r2SCAN meta-GGA run on tetragonal TiPd6Al (space group P4/mmm, tetragonal) finished: volume = 14.6 Å³ per atom
WC run on orthorhombic ZrSi2 (space group Cmmm, orthorhombic) finished: volume = 16.7 Å³ per atom [experiment: ZrSi2 (Cmcm): volume = 16.71 Å³/atom (diffraction)]